First-principles data

Within SevenNet-0 (machine-learned potential), Ga2AlN2As in Imm2 is found to have a θD^el of 350.3 K.
Within r2SCAN+rVV10, CsSbAsS4 in P-1 (remark: without LO-TO splitting) is found to have an ω_max(Γ) of 465 cm⁻¹.
Within r2SCAN+rVV10 shifted to the HSE06 gap, C12H7Cl3 in Cc is found to have an energy at which direct absorption first reaches 1 per micrometre of 4.36 eV, a computed onset–gap separation (E_onset − E_gap) of 0.33 eV, an energy at which direct absorption first reaches 10 per micrometre of 4.39 eV, an absorption coefficient at 589 nm from direct transitions of 0.00 per μm and an ideal solar conversion efficiency of a 0.5 micron thick PV cell without phonon-assisted absorption of 0.0 %.
Within r²SCAN, Hf3Pt12Zn in P4/mmm is found to have an EFG tensor eigenvalue Vzz for Zn of 0.47 ×10²¹ V/m², a zinc electric field gradient (EFG) asymmetry parameter of 0.00, an abs(CQ) for Zn of 1.40 MHz and a max. NQR freq. (Zn) of 0.420 MHz.
Within HSE, wurtzite aluminum arsenide (at 3 GPa) is found to have a computed electronic band gap of 2.4 eV. Experimentally, AlAs (F-43m) at ambient pressure has a band gap of 2.23 eV (4 K).
the double perovskite barium zinc tungstate(110) surface (2 O termination above Ba2ZnWO2) was studied in r²SCAN, where its outward relaxation of surface O atoms relative to the slab center equals -0.10 angstrom.
rhombohedral Bi2Se3 (0001) covered by hexagonal NiAs (10-10) was studied in r2SCAN+rVV10 with HSE06 band edges (remark: this method failed a lab check: a barrier's change between two metals on one substrate), where its hole barrier height equals 0.85 eV.
Within r²SCAN, Zr2Co2In in P4/mbm is found to have a ρλ along the worst axis of 25.9 ×10⁻¹⁶ Ω m².
Within r²SCAN, Na2CoH5 in P4/mmm is found to have an abs(CQ) for Co of 163 MHz and a max. NQR freq. (Co) of 34.9 MHz.
Electrons in zinc titanium nitride in Pna21 was studied in r2SCAN + spin-orbit coupling, where its Seebeck coefficient at 600 K and a carrier concentration of 1e+18 cm⁻³ equals -665 μV K⁻¹, its Seebeck coefficient at 600 K and a carrier concentration of 1e+19 cm⁻³ equals -468 μV K⁻¹, its Seebeck coefficient at 600 K and a carrier concentration of 1e+20 cm⁻³ equals -276 μV K⁻¹ and its Seebeck coefficient at 600 K and a carrier concentration of 1e+21 cm⁻³ equals -131 μV K⁻¹.
Within r2SCAN+rVV10, sodium tetraiodoindate in P21/c is found to have a Pugh ratio (K/G) of 1.82, a longitudinal speed of sound of 1.99 km/s, a transverse elastic wave velocity vt of 1.12 km/s, an average elastic wave velocity vm of 1.25 km/s, a θ_Debye of 108 K and a minimum phonon thermal conductivity of 0.20 W/mK.
3C-silicon carbide in F-43m (at 300 K) was studied in r²SCAN, where its median phonon mean free path for heat conduction equals 520 nm, its median vg (heat carriers) equals 7.2 km/s and its τ_median of heat-conducting phonons equals 66 ps.
Within GGA-PBEsol, Ba3Mg6Pt3AgAu2 in Fmm2 is found to have a volume per atom of 23 Å3/atom.
TlAgPuTe3 in Cmcm was studied in r2SCAN+rVV10, where its electron effective mass me* along the c direction equals 2.1 m_0, its electron effective mass along a equals 3.4 m_0 and its effective electron mass in the b direction equals 9.0 m_0.
the monoclinic AlWO4 (20-1)/tetragonal AgAlSe2 (101) interface was studied in r2SCAN+rVV10 with HSE06 band edges, where its valence band lineup (AlWO4 measured from AgAlSe2) equals -1.89 eV and its conduction band lineup (AlWO4 measured from AgAlSe2) equals -1.87 eV.
The (311) surface of LiAlSi in F-43m (ending in half a plane of Li over Al, from the bulk band edges) was studied in r²SCAN, where its surface ionisation energy equals 3.3 eV.
Within r2SCAN+rVV10, Cs2LaBiSe4 in P2/m is found to have an effective electron mass in the b direction of 0.18 m_0, an electron mass 19° off the [101] direction of 0.60 m_0 and an electron mass 11° off the [10−1] direction of 1.5 m_0.
Within r2SCAN+rVV10, C11H12N2O4S in P-1 is found to have an E above hull of 262 meV/atom, a cohesive energy per atom of 4.81 eV atom⁻¹ and a crystal density of 1.64 g/cc.
Sn5SiN8 in R-3m was studied in r²SCAN, where its orientationally averaged effective hole mass (harmonic average) equals 0.804 m_0.
Within r2SCAN + spin-orbit coupling, holes in In(TeO3)F in P21/c is found to have a Seebeck coefficient at 300 K and a carrier concentration of 1e+18 cm⁻³ of 681 μV K⁻¹, a Seebeck coefficient at 300 K and a carrier concentration of 1e+19 cm⁻³ of 483 μV K⁻¹, a Seebeck coefficient at 300 K and a carrier concentration of 1e+20 cm⁻³ of 287 μV K⁻¹ and a Seebeck coefficient at 300 K and a carrier concentration of 1e+21 cm⁻³ of 114 μV K⁻¹.
Hf5Ge2Si3O20 in I-4 was studied in r²SCAN, where its magnetic moment equals 0.0 Bohr magnetons per atom.
hexalithium uranate in R-3m (at 300 K) was studied in r²SCAN, where its lattice thermal conductivity κL in the a direction equals 11 W/mK, its b-direction phonon thermal conductivity kph equals 11 W/mK and its κL,c equals 11 W/mK.
A sheet of TeAsCl in P63mc (1 layer) was studied in rVV10, where its cleavage energy Ecl equals 0.5 J/m2.
Within r²SCAN, Y2InAlC in P4/mmm is found to have a ρλ along the worst axis of 35.4 ×10⁻¹⁶ Ω m².